1. BaMgBiBr (P-3m1, trigonal): r²SCAN+rVV10 net moment 0.00 μB/atom
2. MgZnSe2 (R3m): DFT-PBEsol hole mass (harmonic mean over directions) 0.298 m_e, shear modulus (Hill average) 19.94 GPa, Young's modulus (Hill average) 53.40 GPa, elastic constant C11 87.77 GPa, elastic constant C12 40.85 GPa
3. Li2Pt2B (P4/mbm, tetragonal): DFT-PBEsol density 10.25 g/cm³, states at Fermi level 0.18 per eV per atom
4. Pd3Pb2Se2 (R-3m): r²SCAN+rVV10 net moment 0.00 μB/atom
5. fluorite-type purple plague, at 7.5 gigapascals: DFT-PBEsol electron-phonon coupling constant λ 0.311, electrons' mean free path at 300 K 20.01 nm
6. CuHg2InSe4 (I-42m, tetragonal): HSE06 with spin-orbit coupling excess of the least direct gap over the band gap by HSE06 with spin-orbit coupling 0.00 eV, narrowing of HSE06's band gap by spin-orbit coupling 0.10 eV
7. Ca2Pd3Al (R-3m, rhombohedral): phonons alone in r²SCAN, at 300 K mean free path of electrons at 300 K in r2SCAN 11.9 nm
8. aluminum phosphate (AlPO4) (I-4, tetragonal): DFT (LDA) volume 13.4 Å³/atom; vs expt.: AlPO4 (P3121): volume 12.86 Å³/atom (diffraction)
9. Ti2MoCN2 (P3m1, trigonal): DFT-PBEsol bulk modulus 308 GPa
10. wurtzite aluminum nitride, under biaxial strain of +0.5% in the (10-10) plane: GLLB-SC mean electron mass 0.32 m_e
11. rock salt potassium fluoride, under biaxial strain of +3% in the (001) plane: DFT-PBEsol lowest optical phonon at the zone centre (negative if imaginary) 138.0 cm⁻¹
12. Ag2Mn3Cl8 (C2/m, monoclinic): r²SCAN+U+rVV10 calculated least direct gap 3.14 eV